Crystal & Space group & Case & Method & Remark & Result & measured \\
\hline
rhombohedral Bi₂Se₂Te & R3m & - & EV93 & - & computed band gap 0.70 eV & Bi2Se2Te (alloy, R-3m): band gap = 0.25 eV (ARPES at 10-80 K) \\
amorphous In66Al34 oxide & - & - & r²SCAN+rVV10 & a learned potential made the glass & minimum thermal conductivity at 300 K (Cahill-Pohl model) 0.99 W/mK; Cahill-Pohl minimum thermal conductivity at high temperature 1.1 W/mK; longitudinal acoustic velocity 5.34 km s⁻¹; shear wave speed 2.77 km s⁻¹ & - \\
Mg2CdS3 & Fdd2 & S on Cd's site & HSE06 & - & transition level ε(-1/-2) measured from the VBM 2.41 eV; transition level ε(-1/-2) measured down from the CBM 1.17 eV & - \\
triclinic FeNaSO₄F & P1̄ & selenium-on-oxygen substitution (site 4 of 4), 1 of 16 replaced & PBEsol+DMFT & - & largest lasting magnetic moment of any d shell in the paramagnetic regime 3.892 μ_B; maximum instantaneous local moment of a d shell 3.906 μ_B & - \\
Cs2CuScBr6 & Fm-3m & - & r²SCAN+rVV10 & - & frequency of the uppermost Br NQR line 72.3 MHz & - \\
interface between Be (0001) and graphite-structured C (0001) & - & - & r²SCAN+rVV10 & this method failed its lab check & separation work 0.35 J/m2; adhesion work (no more than twice the surface energy of the metal) 0.35 J/m2; Young–Dupré contact angle 145 ° & - \\
cubic BiCu₇O₁₂ & Im3̄ & neutral copper vacancy defect (6-fold site), 40-atom supercell & HSE06 & - & near-Fermi-level density of states (DOS, window half-width ≈ 0.4 eV) 0.176 states/eV per atom & - \\
orthorhombic InYbRbSe₃ & Cmcm & - & r²SCAN+rVV10 & - & cell volume per atom 30.5 Å³/atom & - \\
Ag2Zn8Ga & C2/m & (001) surface, 6.3 Å film & PBEsol & doubtful & near-Fermi-level density of states (DOS, window half-width ≈ 0.2 eV) 0.262 states/eV per atom & - \\
trigonal Zr₃C₂N & P3̄m1 & - & r2SCAN & - & EPC constant λ 0.31; relative contribution of the three lowest phonon branches to λ 13 %; superconducting transition temperature 0.00 K; anisotropic superconducting transition temperature 0.00 K; renormalized Sommerfeld coefficient γ0(1 + λep) 3.1 mJ/(K² mol of formula units); DOS at EF summed over both spin channels 0.17 per eV per atom & - \\
orthorhombic CoMn₂Hf₃ & Pmmm & - & r2SCAN & metallic, and in good metals electrons carry most of the heat & K/G 1.84; vl 4.33 km s⁻¹; transverse speed of sound 2.43 km s⁻¹; vm 2.71 km s⁻¹; ΘD 318 K; minimum lattice thermal conductivity κ_min 0.80 W/mK & - \\
trigonal Zr₆CN₅ & P3̄m1 & - & r2SCAN & - & phonon-induced electrical resistivity parallel to the basal plane at 300 K 16.70 μΩ cm; phonon-limited electrical resistivity ρc at 300 K 21.75 μΩ cm; λep 0.704; electron mean free path at 300 K 5.416 nm & - \\